- Sc1 Tc1 in Pm-3m, cubic: r2SCAN atomic volume 17.1 Å^3/atom
- strontium titanate (SrTiO3) in R3m, rhombohedral: r2SCAN (remark: without LO-TO splitting) ω_max(Γ) 550 1/cm; vs experiment: SrTiO3 (cubic perovskite, Pm-3m): highest zone-centre phonon 546.1 cm⁻¹ (single crystal, 300 K, FTIR reflectivity)